formula; space group; case; functional; remark; result; expt.
corundum-type Mg4Ta2O9; P-3c1; O vacancy, site 6f at 0.29 0 0.25; r2SCAN with HSE06 band edges; further charges may be stable; "unpaired electrons (charge +2) 0.00; unpaired electrons (charge +1) 1; unpaired electrons (charge 0) 0.00"; -
Pm3̄m NdB₆ (111) on Im3̄m W (111); -; -; r2SCAN+rVV10; -; "work of separation 3.15 J/m²; shortest distance across 2.05 Å; contact potential -0.234 eV"; -
SrGeSe₂; Pmc2₁; n-type carriers; r2SCAN+SOC; The undoped crystal's own electrons and holes change the coefficient by 10 μV/K or more up to 10¹⁸ per cm³ at 900 K, and the second set's often at heavier doping and lower temperature too. Those values hang on the gap, and on giving electrons and holes the same relaxation time. r2SCAN usually makes a gap too narrow. HSE06 gives these bands a gap of 1.07 eV; "highest power factor over relaxation time (with a coefficient of at least 100 microvolt per K, 300 K) 3.1 ×10¹⁰ W/(m K² s); highest power factor over relaxation time (with a coefficient of at least 100 microvolt per K, 600 K) 8.6 ×10¹⁰ W/(m K² s); highest power factor over relaxation time (with a coefficient of at least 100 microvolt per K, 900 K) 20 ×10¹⁰ W/(m K² s)"; -
YAuOTe; Cmme; -; r2SCAN shifted to the HSE06 gap; -; "refractive index at long wavelengths 3.11; electronic permittivity 9.68; refractive index at 589 nm 3.56; birefringence at long wavelengths 0.146; birefringence at 589 nm 0.435; onset of direct absorption at 1 per μm 1.69 eV"; -
AgCu4(AsO4)3; C2/c; -; r2SCAN meta-GGA; -; "mean phonon frequency (Ag) 76 cm-1; mean phonon frequency (Cu) 200 cm-1; mean phonon frequency (As) 318 cm-1; mean phonon frequency (O) 457 cm-1"; -
Ca-La-Au compound CaLaAu₁₀; Pmmm; -; r2SCAN meta-GGA; -; resistivity times mean free path along worst axis 25.5 ×10⁻¹⁶ Ω m²; -
R3̄m Ti₅Al₂C₃ (0001) on top of P4̄m2 Ga₂AsP (100) [zincblende (110)]; -; -; r2SCAN+rVV10 with HSE06 band edges; this method failed a lab check: a barrier's change between two metals on one substrate; "electron barrier 0.81 eV; hole barrier 0.95 eV"; -
MgSO4·5H2O; P-1; -; r2SCAN+rVV10; -; "highest phonon frequency 3672 cm-1; highest longitudinal phonon frequency at gamma 3672 cm-1; mean phonon frequency 1044 cm-1; Debye temperature of the mean phonon frequency 2002 K; widest phonon gap 1597 cm-1; zero point energy 194.1 meV/atom"; -
RhGeSb; P2₁/c; -; r2SCAN meta-GGA; -; "electrons per atom (filled shells, Rh 4d) 8.4; band centre from the Fermi level (filled shells, Rh 4d) -2.65 eV; electrons per atom (filled shells, Ge 4s) 1.5; band centre from the Fermi level (filled shells, Ge 4s) -8.17 eV; electrons per atom (filled shells, Ge 4p) 2.5; band centre from the Fermi level (filled shells, Ge 4p) -3.00 eV"; -
yttrium indium gallium nitride YIn₃GaN₅; R3m; -; PET-OMat-S (machine-learned potential); -; "elastic constant C44 29.19 GPa; Poisson's ratio (Hill average) 0.331; longitudinal speed of sound in a polycrystal 5.455 km/s; transverse speed of sound in a polycrystal 2.742 km/s; elastic Debye temperature 365.6 K"; -
Mg6HfS8; Fm-3m; -; r2SCAN meta-GGA; -; static dielectric constant 15.1; -
barium copper nickel fluoride Ba₄CuNiF₁₂; C2/m; -; r2SCAN meta-GGA; -; formation energy -3.48 eV per atom; -
Fe-Co compound Fe₆Co; R3̄m; -; r2SCAN meta-GGA; -; "magnetisation 2.53 T; spin polarisation at Fermi level -60 %"; -
Pd-Au-Sn compound Pd₆AuSn; P4/mmm; -; r2SCAN meta-GGA; -; "absorption of a small sphere in water (400 to 700 nm) 19 μm²/μm³; absorption of a small sphere in water (700 to 1350 nm) 4.9 μm²/μm³"; -
palladium niobium oxide PdNb₂O₆; C2/c; at 300 K; r2SCAN meta-GGA; -; "median free path (heat carriers) 34 nm; median speed (heat carriers) 2.9 km/s; median lifetime (heat carriers) 10 ps"; -
cesium yttrium lutetium fluoride CsYLuF₇; Amm2; -; PET-MAD-S 1.6+D3(BJ) (machine-learned potential); -; volume 17.1 Å³ per atom; -
vanadium sulfide VS; P6₃/mmc; -; r2SCAN meta-GGA; -; electron effective mass 1.60 electron masses; -
Y-Pd-Pb compound Y₂Pd₂Pb; P4/mbm; -; r2SCAN meta-GGA; -; "colour CIELAB (L*) 76; colour CIELAB (a*) 1; colour CIELAB (b*) -3; colour CIELAB (C*) 3"; -
cesium lithium protactinium selenide Cs₂Li₂PaSe₄; C2/m; -; r2SCAN+rVV10; -; bulk modulus 31 GPa; -
Ba3Mg2Cu2Bi4; P-3m1; -2% biaxial strain in the (0001) plane; r2SCAN meta-GGA; -; "energy relative to the unstrained cell 8.264 meV/atom; mean in-plane stress, positive in tension -2.020 GPa"; -
Rb₃VTe₂Se₂; Fmm2; -; r2SCAN+rVV10; -; "electron mass (along b) 0.93 m_e; electron mass (along a) 1.5 m_e; electron mass (along c) 1.9 m_e"; -
copper platinum tungsten oxide CuPtWO₆; Pc; -; r2SCAN+U; -; "largest spin moment within a sphere 0.72 μB; best other order less best altermagnet -4.4 meV per magnetic atom"; -
ZnAlON; Pca21; -; r2SCAN meta-GGA; -; "density 4.61 g/cm³; energy above competing phases 9 meV/atom; cohesive energy 4.86 eV/atom"; -
strontium nickel protactinium sulfide SrNiPaS₃; Cmcm; -; r2SCAN meta-GGA; -; sizes of spin moments (with spin-orbit coupling, Pa) 0.65 μB; -
NaNiF3; Pnma; -; r2SCAN+U; -; "vibrational free energy (50 K) 48 meV/atom; vibrational free energy (100 K) 46 meV/atom; vibrational free energy (200 K) 35 meV/atom; vibrational free energy (298 K) 14 meV/atom; vibrational free energy (600 K) -89 meV/atom; vibrational free energy (1000 K) -284 meV/atom"; -
Ag (111)–cubic perovskite-structured SrMoO₃ (110) interface; -; -; r2SCAN+rVV10; -; "work of separation 1.06 J/m²; work of adhesion (at most twice the metal's surface energy) 1.06 J/m²; contact angle 98 degrees; spacing 2.16 Å"; -
Sr-Mg-Ga compound SrMg₂₂Ga₆; Fm3̄m; -; r2SCAN meta-GGA; -; "unscreened plasma energy of free electrons 3.63 eV; lowest plasmon 11.67 eV; plasmonic quality −ε1/ε2 at 633 nm 0.66; sunlight absorbed by an opaque piece 26 %; daylight through a 10 nm film 16 %; mean interband ε2 from 800 to 2500 nm 52"; -
Ir-Pd-Zn compound Ir₂PdZn₉; P4/mmm; -; r2SCAN meta-GGA; -; "mean Bader basin volume (Ir) 19.7 Å³; mean Bader basin volume (Pd) 17.5 Å³; mean Bader basin volume (Zn) 11.9 Å³"; -
zirconium tin sulfide ZrSnS₃; Pnma; v_S, site 4c at 0.27 0.25 0.22; r2SCAN+rVV10 with HSE06 band edges; further charges may be stable; "unpaired electrons (charge +2) 0.00; unpaired electrons (charge +1) 1; unpaired electrons (charge 0) 0.00"; -
yttrium magnesium selenide Y₂MgSe₃; I4/mmm; -; r2SCAN meta-GGA; -; "absorption of a small sphere in water (400 to 700 nm) 22 μm²/μm³; absorption of a small sphere in water (700 to 1350 nm) 12 μm²/μm³"; -
AgAlTe2; P-4m2; -; r2SCAN meta-GGA; -; volume 30.7 Å³ per atom; AgAlTe2 (I-42d): volume = 29.31 Å³/atom (diffraction)
C₁₃H₁₃FN₂OS; P1̄; -; r2SCAN+rVV10; -; "elastic constant (C24) 3.3 GPa; elastic constant (C25) -0.9 GPa; elastic constant (C26) -2.9 GPa; elastic constant (C34) -3.9 GPa; elastic constant (C35) 0.1 GPa; elastic constant (C36) -0.2 GPa"; -